Computed values

With MS2, we obtain for an atomically thin sheet of CoI₂ (lattice fixed to that of CdI₂) a valence band maximum below the vacuum level of 6.29 eV.
With r2SCAN+rVV10, we obtain for the (011) surface of Rb5Gd2Sc3O10 in Cmcm a valence band maximum below the vacuum level of 3.83 eV.
With HSE06, we obtain for the tetragonal perovskite O₃SnSr (001) surface (outermost layer SrO, subsurface SnO₂, from the bulk band edges) a valence band maximum below the vacuum level of 5.17 eV. Experimentally, O3SnSr (Pnma) has a surface ionisation energy of 7.923 eV (film, 11 nm, in situ UPS).
Calculations on the F₆GaInMg (112̄0) surface in P312 (outermost layer F, subsurface F and F, from the bulk band edges) with HSE06 yield a valence band maximum below the vacuum level of 6.98 eV.
Calculations on the Ba₅Bi₃ (0001) surface in P6₃/mcm (outermost layer a half-occupied layer of Ba, subsurface Ba₃Bi₃, from the bulk band edges) with HSE06 yield a valence band maximum below the vacuum level of 2.12 eV.
Calculations on the SnSr₂ (001) surface in Pnma with r²SCAN yield a valence band maximum below the vacuum level of 2.59 eV.
Calculations on the xenotime O₄PTm (101) surface (outermost layer Tm, subsurface 2 O, from the bulk band edges) with r²SCAN (remark: 4f levels left out) yield a valence band maximum below the vacuum level of 5.71 eV.
With HSE06, we obtain for the (010) surface of LiSr2Fe2N3 in C2/c (ending in 2 Sr over N, from the bulk band edges) a valence band maximum below the vacuum level of 1.75 eV.
With HSE06, we obtain for the (11-20) surface of Ca2NH in R-3m (3.5 Å film) a valence band maximum below the vacuum level of 3.12 eV.
With r²SCAN, we obtain for the (100) surface of HgTlCl in P4/nmm (4.4 Å film) a valence band maximum below the vacuum level of 5.96 eV.
With r²SCAN, we obtain for the AlCOSc (011̄2) surface in R3̄m a valence band maximum below the vacuum level of 3.59 eV.
With HSE06, we obtain for the LaO₄V (001) surface in I4₁/a (thickness t = 5.9 Å) a valence band maximum below the vacuum level of 7.85 eV.
With HSE06, we obtain for the (10-11) surface of Er(OH)3 in P63/m (ending in half a plane of H over O, half a plane of H and O, from the bulk band edges) (remark: 4f levels left out) a valence band maximum below the vacuum level of 6.04 eV.
With GGA-PBEsol, we obtain for a sheet of Hf4ZrSe10 (+1.5% biaxial strain in its plane) a valence band maximum below the vacuum level of 5.62 eV.
With r2SCAN+rVV10, we obtain for the (100) surface of SnI2 in C2/m (ending in half a plane of Sn over I, from the bulk band edges) a valence band maximum below the vacuum level of 5.33 eV. In the lab, SnI2 (C2/m) shows a surface ionisation energy of 5.64 eV (film, UPS).
With HSE06, we obtain for the KMo₂O₈Sc (0001) surface in P3̄m1 (outermost layer a half-occupied layer of KO₂, subsurface Mo, from the bulk band edges) a valence band maximum below the vacuum level of 7.77 eV.
With r2SCAN+rVV10, we obtain for the F₇K₃Si (100) surface in P4/mbm a valence band maximum below the vacuum level of 6.68 eV.
Calculations on Ga_{B} in a sheet of AgBSe₂ (1 out of 8) with LDA (remark: doubtful) yield a valence band maximum below the vacuum level of 5.55 eV.
With EV93, we obtain for the (100) surface of Cd3S2Te in Imm2 (4.3 Å film) a valence band maximum below the vacuum level of 5.43 eV.
Calculations on the (11-20) surface of Mg2NiO3 in P-3m1 (8.9 Å film) with MS-PBEl yield a valence band maximum below the vacuum level of 3.96 eV.
Calculations on the NaP₁₅ (11̄0) surface in P1̄ (outermost layer a half-occupied layer of Na, subsurface P, from the bulk band edges) with r2SCAN+rVV10 yield a valence band maximum below the vacuum level of 4.96 eV.
Calculations on the Mg₃Nb₆O₁₁ (011̄1) surface in P3̄m1 (outermost layer Nb₄O₅, subsurface Mg, from the bulk band edges) with r²SCAN yield a valence band maximum below the vacuum level of 3.57 eV.
Calculations on the fergusonite LaNbO₄ (111̄) surface in C2/c (outermost layer O, subsurface La, from the bulk band edges) with HSE06 yield a valence band maximum below the vacuum level of 6.22 eV.
Calculations on the Se₇TeZn₈ (100) surface in F4̄3m (outermost layer a half-occupied layer of Zn, subsurface 4 Se, from the bulk band edges) with r²SCAN yield a valence band maximum below the vacuum level of 5.48 eV.
With r2SCAN+rVV10, we obtain for the RbSe₂Tb (101̄1) surface in R3̄m (outermost layer a half-occupied layer of Rb, subsurface Se, from the bulk band edges) (remark: 4f levels left out) a valence band maximum below the vacuum level of 4.44 eV.
Calculations on the AgBiFe₂O₈ (1̄12) surface in P1 (outermost layer Ag, subsurface O, from the bulk band edges) with HSE06 yield a valence band maximum below the vacuum level of 6.47 eV.
With r²SCAN, we obtain for the orthorhombic F₃Yb (001) surface (outermost layer 2 F, subsurface F, from the bulk band edges) a valence band maximum below the vacuum level of 7.69 eV.
Calculations on Sb_{Se} in a sheet of Ga₂SSe (1 out of 8) with r2SCAN+D4 (remark: doubtful) yield a valence band maximum below the vacuum level of 5.93 eV.
Calculations on the (11-20) surface of NaCd4P3 in R-3m (4.3 Å film) with HSE06 yield a valence band maximum below the vacuum level of 3.86 eV.
Calculations on an atomically thin sheet of InS₄Tl₅ in C2/m (1 monolayer) with rev-vdW-DF2 yield a valence band maximum below the vacuum level of 4.49 eV.
Calculations on the As₄GaIn₃ (112̄0) surface in P3m1 (thickness t = 4.2 Å) with r²SCAN yield a valence band maximum below the vacuum level of 5.62 eV.
With r²SCAN, we obtain for the half-Heusler NiSbTb (111) surface (outermost layer Tb, subsurface Ni, from the bulk band edges) (remark: 4f levels left out) a valence band maximum below the vacuum level of 3.04 eV.